## Re₃Li₂CsO₁₂ (R3̄c, no. 167)
DFT (r2SCAN) results
remark: without LO-TO splitting
highest zone-center phonon frequency: 1016 cm⁻¹

## 2H-WSeS
DFT (r2SCAN) results
remark: without LO-TO splitting
highest zone-center phonon frequency: 419 cm⁻¹
measured: WSeS (Janus 2H-type monolayer, P3m1): highest zone-centre phonon 423 cm⁻¹ (monolayer, 10 K, Raman)

## geikielite (TiMgO₃)
PET-OMAD-S (machine-learned potential) results
remark: without LO-TO splitting
highest zone-center phonon frequency: 696 cm⁻¹
measured: highest zone-centre phonon 714 cm⁻¹ (powder, 293 K, Raman spectroscopy)

## LaSCl (P4/nmm, no. 129)
DFT (PBEsol) results
remark: without LO-TO splitting
highest zone-center phonon frequency: 282 cm⁻¹

## orthorhombic PdS2 (Pbca)
DFT (r2SCAN) results
remark: without LO-TO splitting
highest zone-center phonon frequency: 475 cm⁻¹
measured: PdS2 (Pbca): highest zone-centre phonon 482 cm⁻¹ (film, 10 nm, polarized Raman)

## brannerite-type V₂ZnO₆
DFT (PBEsol) results
remark: without LO-TO splitting
highest zone-center phonon frequency: 920 cm⁻¹
measured: highest zone-centre phonon 914 cm⁻¹ (powder, Raman)

## OsSb₂ (Pnnm, no. 58)
DFT (PBEsol) results
remark: without LO-TO splitting
highest zone-center phonon frequency: 234 cm⁻¹

## CsCl-type AlIr
DFT (PBE) results
remark: without LO-TO splitting
highest zone-center phonon frequency: 278 cm⁻¹